Reported measurements

Q: What unit cell volume has been measured for VC (NaCl type, Fm-3m, 8 atoms per cell, stoichiometric composition)?
A: 72.46 Å³.

Task: give the experimental result for Zr2Fe12P7 (P-6, Z = 1, diffraction).
Answer: unit cell volume 252 Å³

Task: give the experimental result for C2S3 (P21/c, Z = 4, 293 K, diffraction).
Answer: unit cell volume 392.3 Å³

Q: What unit cell volume has been measured for YB2 (P6/mmm, Z = 1, diffraction)?
A: 36.37 Å³.

Q: What unit cell volume has been measured for CoCuO2 (R-3m, hexagonal axes, Z = 3, diffraction)?
A: 120.6 Å³.

Q: What unit cell volume has been measured for NdMn2O5 (Pbam, 32 atoms per cell, diffraction)?
A: 367.6 Å³.

Task: give the experimental result for EuBa2Cu3O6 (tetragonal, P4/mmm, 12 atoms per cell, oxygen-deficient).
Answer: unit cell volume 178.1 Å³

Q: What unit cell volume has been measured for EuO (Fm-3m, Z = 4, 298.15 K)?
A: 136.1 Å³.

Task: give the experimental result for Ge (diamond, Fd-3m, 8 atoms per cell).
Answer: unit cell volume 181.3 Å³

Task: give the experimental result for SrMoO4 (I41/a, 24 atoms per cell, 298 K, diffraction).
Answer: unit cell volume 351.5 Å³

Q: What unit cell volume has been measured for CaTaO2N (alloy, Pnma, 20 atoms per cell)?
A: 246.3 Å³.

Task: give the experimental result for SiC (21R, R3m, hexagonal axes, Z = 21).
Answer: unit cell volume 431.6 Å³

Q: What unit cell volume has been measured for SnO2 (P42/mnm, Z = 2, diffraction)?
A: 71.47 Å³.

Q: What unit cell volume has been measured for Ga3Nd3Ge2S3O10 (hexagonal, P-62c, Z = 2, single crystal)?
A: 637.5 Å³.

Task: give the experimental result for LiCl (rock-salt (B1), Fm-3m, Z = 4, 298 K).
Answer: unit cell volume 135 Å³

Task: give the experimental result for CeAuPb (CaIn2 type, P63/mmc, Z = 2, X-ray powder diffraction).
Answer: unit cell volume 154.5 Å³

Q: What unit cell volume has been measured for NdInAg2 (Fm-3m, Z = 4, diffraction)?
A: 349.5 Å³.

Task: give the experimental result for Ce (Fm-3m, 4 atoms per cell, diffraction).
Answer: unit cell volume 137.5 Å³

Task: give the experimental result for SbO2 (Pnna, 24 atoms per cell, diffraction).
Answer: unit cell volume 306.4 Å³

Q: What unit cell volume has been measured for MgCuBi (F-43m, 12 atoms per cell)?
A: 245.3 Å³.

Task: give the experimental result for Re2PbO8 (P31m, Z = 3, diffraction).
Answer: unit cell volume 505.8 Å³

Task: give the experimental result for AgBr (Fm-3m, Z = 4).
Answer: unit cell volume 192.6 Å³

Q: What unit cell volume has been measured for PbBi2Te4 (R-3m, hexagonal axes, Z = 3, X-ray diffraction)?
A: 709.5 Å³.

Q: What unit cell volume has been measured for K2Fe2H8C4Cl2O13 (Fdd2, Z = 8, 100 K, diffraction)?
A: 3122 Å³.

Task: give the experimental result for Tb (α, P63/mmc, 2 atoms per cell, 298 K).
Answer: unit cell volume 64.13 Å³

Q: What unit cell volume has been measured for La2MgGe2 (P4/mbm, 10 atoms per cell, powder X-ray diffraction)?
A: 258.4 Å³.

Q: What unit cell volume has been measured for Cd2Se2C3H10N2 (Cmc21, 76 atoms per cell, powder, X-ray diffraction)?
A: 961.3 Å³.

Task: give the experimental result for Th5Sn3 (P63/mcm, 16 atoms per cell, diffraction).
Answer: unit cell volume 488.5 Å³

Task: give the experimental result for MoO2 (P21/c, 12 atoms per cell, diffraction).
Answer: unit cell volume 131.5 Å³

Q: What unit cell volume has been measured for NiS (β, NiAs type, P63/mmc, 4 atoms per cell, quenched from 600 °C, X-ray powder diffraction)?
A: 55.05 Å³.

Task: give the experimental result for NiI2 (CdCl2 type, R-3m, hexagonal axes, Z = 3, X-ray diffraction).
Answer: unit cell volume 257.9 Å³

Task: give the experimental result for MnPSe3 (R-3, hexagonal axes, Z = 6, 295 K, powder X-ray diffraction).
Answer: unit cell volume 705.8 Å³